Computed values

Calculations on the cesium tin bromide CsSn2Br5 [I4/mcm, #140] with DFT-HSE06 yield a calculated least direct gap of 3.30 eV. Experiment gives it a band gap of 3.3 eV (powder, diffuse reflectance).
With r2SCAN+rVV10, we obtain for Cs3SbS4 [Cmc21] a calculated least direct gap of 2.81 eV.
With DFT-HSE06, we obtain for LiCaF3 [R3c] a calculated least direct gap of 9.57 eV.
With DFT-HSE06, we obtain for SrCuSF [Cmme, #67] a calculated least direct gap of 2.69 eV. In the lab, SrCuSF (P4/nmm) shows a band gap of 3.1 eV.
With DFT-PBEsol, we obtain for the calcium yttrium fluoride Ca2YF7 [C2/c, #15] a calculated least direct gap of 7.19 eV.
Calculations on half-Heusler FeZrTe with DFT-r2SCAN yield a calculated least direct gap of 1.92 eV.
Calculations on Si3ON3H [Cc, #9] with DFT-r2SCAN yield a calculated least direct gap of 6.12 eV.
Calculations on K2Na13Bi5 intermetallic [Immm, #71] with DFT-HSE06 yield a calculated least direct gap of 0.30 eV.